C10H14CdN8O2 (P-1, 35 atoms per cell, 293 K, diffraction) | measured | unit-cell volume 387.3 Å³, or 11.07 Å³ per atom
Dy4Ga12Fe (Im-3m, 34 atoms per cell, 298 K, diffraction) | measured | unit-cell volume 621.7 Å³, or 18.29 Å³ per atom
Ca2ZnSi2O7 (hardystonite, P-421m, Z = 2) | measured | unit-cell volume 306.8 Å³, or 12.78 Å³ per atom
Li2MnF5 (C2/c, 32 atoms per cell, diffraction) | measured | unit-cell volume 339.9 Å³, or 10.62 Å³ per atom
Gd(OH)3 (hexagonal, P63/m, 14 atoms per cell) | measured | unit-cell volume 124.1 Å³, or 8.86 Å³ per atom
Co2TiSi (L2_1 Heusler, Fm-3m, Z = 4, 300 K) | measured | unit-cell volume 188.4 Å³, or 11.78 Å³ per atom
AgCd (CsCl type (B2), Pm-3m, 2 atoms per cell) | measured | unit-cell volume 37.26 Å³, or 18.63 Å³ per atom
Tl (β, bcc (A2), Im-3m, 2 atoms per cell) | measured | unit-cell volume 58.19 Å³, or 29.09 Å³ per atom
FeS (P4/nmm, Z = 2, diffraction) | measured | unit-cell volume 67.92 Å³, or 16.98 Å³ per atom
Ca2Hf7O16 (R-3, hexagonal axes, 75 atoms per cell, powder, X-ray diffraction) | measured | unit-cell volume 915.7 Å³, or 12.21 Å³ per atom
Mn5Si2 (P41212, Z = 8, diffraction) | measured | unit-cell volume 691.8 Å³, or 12.35 Å³ per atom
W (Im-3m, 2 atoms per cell, diffraction) | measured | unit-cell volume 31.4 Å³, or 15.70 Å³ per atom